Simulation summary

- CaI₄Na₄Te [I4/mmm]: DFT (r2SCAN) net spin moment 0.00 μB/atom
- Ge₅Ti₆ [Ibam]: DFT (r2SCAN) bulk modulus B 139 GPa
- LiMgO₄V [Imma]: r2SCAN+U mean atomic volume 10.0 Å3/atom [lab value: LiMgO4V (Cmcm): volume = 10.80 Å³/atom (293 K, diffraction)]
- ClGdH₂O₂ [P2₁/m]: DFT (r2SCAN) Weiss temperature -2.2 K
- Al5Sb3Te3 [Cm], (111) surface: DFT (r2SCAN) (remark: may be polar) surface energy σ 0.60 J m⁻²
- ζ′-Au₅Sn: DFT (r2SCAN) partial DOS of Au 5d states at E_F per eV and Au atom 0.082, partial DOS of Sn 5s states at E_F per eV and Sn atom 0.083, partial DOS of Sn 5p states at E_F per eV and Sn atom 0.37
- Ce₄Mn₄O₁₁ [Pm]: r2SCAN+U spacing between the uppermost valence band and the next one of like spin 0.13 eV, absolute VBM↑–VBM↓ separation 0.63 eV
- As₂ClGd₅O₁₀ [C2/m]: DFT (r2SCAN) average electron effective mass 2.40 m0
- Ca₂NbO₆V [P2₁/c]: r2SCAN+U electron DOS effective mass 1.9 m0, conduction band effective density of states N_c at 300 K 6.4e+19 cm^-3, splitting between the lowest CB and the next like-spin CB 0.15 eV, effective mass (holes) 7.7 m0, m*_DOS,h 9.4 m0, effective valence band density of states (300 K) 7.3e+20 cm^-3
- ScHf3Pt2 [Pmc21]: DFT (r2SCAN) Fermi-level density of states g(E_F) in the presence of SOC 0.51 per eV per atom, cohesive energy including spin-orbit coupling 6.33 eV per atom
- Mg2GeSe4 [I-42m], at 600 K: r2SCAN+rVV10 upper cut-off frequency enclosing 50% of the integrated spectral thermal conductivity κ(ω) 37 cm-1, upper cut-off frequency enclosing 90% of the integrated spectral thermal conductivity κ(ω) 109 cm-1
- Mg₃Mn₃Se₄Te₂ [P3m1], under biaxial strain of +1% in the (0001) plane: CHGNet 0.3.0+D3(BJ) (machine-learned potential) (remark: not the ground state; without LO-TO splitting) highest Γ-point phonon frequency 231 cm-1
- Hg₂Pb₄SeTe₅ [Cm]: DFT (r2SCAN) average electron effective mass 0.23 m0
- C₄H₆N₈O₈ [P2₁]: hybrid DFT (HSE06) theoretical smallest valence-to-conduction band separation at the same k-point 5.32 eV, theoretical band gap with SOC 5.31 eV
- Ti3Sn7O20 [Cmmm], Ti vacancy, site 2a at 0 0 0, in the growth that favours it most: r2SCAN with HSE06 band edges E_f(q = -4, E_F = E_VBM) 15.37 eV
- Cd₂FeNpO₆ [P1̄]: r2SCAN+U hole mass along an axis tilted 15° from [110] 2.5 m0, hole mass along an axis tilted 16° from [101] 5.4 m0, [011] hole mass 13 m0